formula	space group	system	theory	remark	result	experiment
C40 niobium disilicide	P6_222	at a temperature of 300 K	r2SCAN	-	median free path (heat carriers) 70 nm; median speed (heat carriers) 4.5 km/s; median lifetime (heat carriers) 15 ps	-
Cd2Fe3Si	R-3m	-	HSE06	-	magnetic moment 1.4 μB per atom	-
BaS8Si2Y2	Cc	-	r2SCAN	-	energy above hull 10 meV/atom; cohesive energy 5.03 eV/atom; density 3.36 g/cm³	-
Ag2AlAu2InLi2	P-4m2	-	r2SCAN	-	mean Bader basin volume (Li) 3.4 Å³; mean Bader basin volume (Ag) 21.2 Å³; mean Bader basin volume (Au) 27.3 Å³; mean Bader basin volume (In) 19.5 Å³; mean Bader basin volume (Al) 8.2 Å³	-
Ba3MgIr2O9	P63/mmc	-	HSE06	-	calculated least direct gap 1.09 eV	-
CaNi2Cu	R-3m	-	r2SCAN	-	interband ε2 (3 eV) 11; interband ε2 (5 eV) 5.7	-
silver antimony telluride	Amm2	-	PBEsol	-	density of states within about 0.2 eV of the Fermi level 0.428 states/eV per atom; mean Fermi velocity 6.573 10⁵ m/s; shear modulus (Hill average) 19.89 GPa; Young's modulus (Hill average) 53.83 GPa; Poisson's ratio (Hill average) 0.353; longitudinal speed of sound in a polycrystal 3.402 km/s	AgSbTe2 (alloy, Fm-3m): longitudinal speed of sound 2.758 km/s (97% dense, ultrasonic pulse-echo)
RhV	Cmmm	-	r2SCAN	-	largest spin moment within a sphere 0.52 μB	-
C2H6KN4O4P	Fdd2	-	r2SCAN	-	r2SCAN gap without the coupling 5.89 eV	-
AlAuTi2	I4/mmm	-	r2SCAN	-	density 8.213 g/cm³; mean distance to the nearest neighbour 2.783 Å; lattice constant a 3.935 Å; lattice constant c 8.347 Å; mean distance from the Ti site to its 12 nearest neighbours 2.840 Å	-
AcNiSn2	Cmcm	-	r2SCAN	-	reflectance (450 nm) 46 %; reflectance (550 nm) 46 %; reflectance (633 nm) 49 %; reflectance (650 nm) 48 %	-
As2ErLi3	P-3m1	-	r2SCAN	-	nearest neighbours (Li–As) 2.52 Å; nearest neighbours (Li–Li) 2.62 Å; nearest neighbours (Er–As) 2.94 Å	-
As3Be2PSn2	C2	-	r2SCAN	-	strongest Raman line 200 cm-1; strongest Raman line percent of area 33; strongest Raman line efficiency 12000 ×10⁻⁹ per cm per sr; total Raman efficiency 37000 ×10⁻⁹ per cm per sr; mean electronic permittivity 11.05	-
BaINSr	P-6m2	-	PBEsol	doubtful	hole mass (harmonic mean over directions) 2.987 m_e	-
AlLaTe2	Pm	-	r2SCAN+D3(BJ)	doubtful: it includes the strain energy of another functional's geometry	formation energy -1.2 eV per atom	-
Co2IrRh	I-4m2	-	r2SCAN + spin-orbit coupling	-	orbital moments (spins along c, Rh) 0.001 μB; orbital moments (spins along a, Rh) 0.045 μB	-
KRbSe3Sn	P-1	-	r2SCAN+rVV10	-	electrons per atom (filled shells, Rb 4p) 6.0; band centre from the valence band top (filled shells, Rb 4p) -10.11 eV; electrons per atom (filled shells, K 3p) 6.0; band centre from the valence band top (filled shells, K 3p) -12.96 eV; electrons per atom (filled shells, Sn 5s) 1.2; band centre from the valence band top (filled shells, Sn 5s) -7.49 eV	-
Sr2Ni2SnSi3	Cm	+1.5% uniaxial strain along [100], other dimensions held	HSE06	-	calculated band gap 0.0 eV	-
NbTaTl2Zn4	P4/mmm	SL with (m, n) = (1, 1)	PBEsol	-	volume 17 Å³ per atom	-
film of BaAgP(10-12) on MoSe2(0001), lattice match 2	-	-	r2SCAN+rVV10 with HSE06 band edges	-	valence offset (film less substrate) 1.01 eV; conduction offset (film less substrate) 0.342 eV	-
ThAgSn	P63/mmc	-	r2SCAN	-	reflectance (450 nm) 52 %; reflectance (550 nm) 50 %; reflectance (633 nm) 53 %; reflectance (650 nm) 52 %	-
Li2ScRhO4	P2/m	-	r2SCAN	-	volume 10 Å³ per atom	-
Zn2Ge2P3Sb	C2	-2.4% uniaxial strain along [010]	MS0	-	calculated band gap 1.1 eV	-
BaCa2In6O12	P-6	-	r2SCAN	-	elastic constant (C11) 233 GPa; elastic constant (C12) 106 GPa; elastic constant (C13) 94.3 GPa; elastic constant (C33) 297 GPa; elastic constant (C44) 59.5 GPa	-